{"compound": "M-fergusonite LuNbO4", "method": "r²SCAN", "magnetization M [μB/atom]": 0.00}
{"compound": "SrZrO3", "space_group": "Cmcm, #63", "method": "HSE06", "magnetization M [μB/atom]": 0.00}
{"compound": "CuNi2O4", "space_group": "Fd-3m, #227", "method": "r²SCAN", "magnetization M [μB/atom]": 0.14}
{"compound": "AlB2-type MnB2", "expt.": "saturation moment per atom = 0.19 μB (per Mn atom, corrected for Mn3B4 impurity)", "method": "r²SCAN", "magnetization M [μB/atom]": 0.00}
{"compound": "Sc4RuCo", "space_group": "P4/mmm, #123", "method": "mTASK", "magnetization M [μB/atom]": 0.16}
{"compound": "CrAsSiO", "space_group": "Pmma", "method": "r²SCAN", "magnetization M [μB/atom]": 0.79}
{"compound": "YAu3O6", "space_group": "R-3, #148", "method": "r²SCAN", "magnetization M [μB/atom]": 0.00}
{"compound": "ErAsSe", "space_group": "Pnma, #62", "method": "r2SCAN+rVV10", "remark": "4f moments left out", "magnetization M [μB/atom]": 0.00}
{"compound": "Co4IrPtNi2Al8", "space_group": "Fmm2, #42", "system": "keeping the Ru4IrPtNi2Al8 lattice", "method": "PBEsol", "magnetization M [μB/atom]": 0.15}
{"compound": "Rb3Cu2FeCl9", "space_group": "C2/m", "method": "r2SCAN+U", "magnetization M [μB/atom]": 0.00}
{"compound": "MnBr3", "space_group": "R-3, #148", "system": "collinear AFM, moments changing sign from one (10-10) plane to the next", "method": "r2SCAN+rVV10", "magnetization M [μB/atom]": 0.00}
{"compound": "EuSe2", "space_group": "P4/nmm, #129", "expt.": "EuSe2 (tetragonal, I4/mcm): saturation moment per atom = 2.333 μB (single crystal, in a saturating field, 2 K, isothermal magnetisation)", "method": "PBEsol+SOC", "magnetization M [μB/atom]": 2.10}
{"compound": "BiThTe", "space_group": "P4/nmm, #129", "method": "r²SCAN", "magnetization M [μB/atom]": 0.00}
{"compound": "AgSi31B16P16", "space_group": "C2, #5", "method": "r²SCAN", "magnetization M [μB/atom]": 0.02}
{"compound": "Hf4TiN4", "space_group": "I4/m, #87", "method": "r²SCAN", "remark": "the magnetic order is undecided", "magnetization M [μB/atom]": 0.00}
{"compound": "Rb2LiCrI6", "space_group": "P-3m1, #164", "system": "biaxial ε∥ = -0.75%, (0001) plane", "method": "AM05", "magnetization M [μB/atom]": 0.30}
{"compound": "SrEu2Ti2O7", "space_group": "I4/mmm", "method": "r²SCAN", "magnetization M [μB/atom]": 0.00}
{"compound": "Rb3AcPu2Te6", "space_group": "C2/m", "method": "r2SCAN+rVV10", "magnetization M [μB/atom]": 0.83}
{"compound": "CsMnPuS3", "space_group": "Cmcm, #63", "method": "r2SCAN+rVV10", "magnetization M [μB/atom]": 0.00}
{"compound": "LiZr4N5", "space_group": "I4/m, #87", "method": "r²SCAN", "magnetization M [μB/atom]": 0.00}
{"compound": "VSSe", "space_group": "P6_3mc, #186", "method": "r2SCAN+rVV10", "magnetization M [μB/atom]": 0.34}
{"compound": "CeTi4S8", "space_group": "R-3m, #166", "method": "r²SCAN", "magnetization M [μB/atom]": 0.00}
{"compound": "Na6Mn3Cl14", "space_group": "P3", "method": "r2SCAN+U+rVV10", "magnetization M [μB/atom]": 0.57}
{"compound": "berthierite (FeSb2S4)", "method": "r2SCAN+D4", "remark": "in its own antiferromagnetic order", "magnetization M [μB/atom]": 0.00}
{"compound": "CaCl2F8", "space_group": "P4/mcc", "method": "r²SCAN", "magnetization M [μB/atom]": 0.00}
{"compound": "Ag4ZnS3", "space_group": "P2_1, #4", "method": "r2SCAN+rVV10", "magnetization M [μB/atom]": 0.00}
{"compound": "Cs2NiBr5", "space_group": "I4mm, #107", "method": "r2SCAN+U+rVV10", "magnetization M [μB/atom]": 0.12}
{"compound": "Cu3S2", "space_group": "R32", "method": "r²SCAN", "magnetization M [μB/atom]": 0.17}
{"compound": "ordered Ba0.5Sr0.5MoO3", "space_group": "I4/mmm, #139", "method": "r2SCAN+U", "magnetization M [μB/atom]": 0.00}
{"compound": "Cu2ZnTiTe4", "space_group": "P3_1, #144", "method": "r²SCAN", "magnetization M [μB/atom]": 0.00}
{"compound": "Ba2LaIrO6", "space_group": "Fm-3m, #225", "method": "r²SCAN", "magnetization M [μB/atom]": 0.20}
{"compound": "BiAl3Te3", "space_group": "Cmc2_1, #36", "method": "r2SCAN+rVV10", "magnetization M [μB/atom]": 0.00}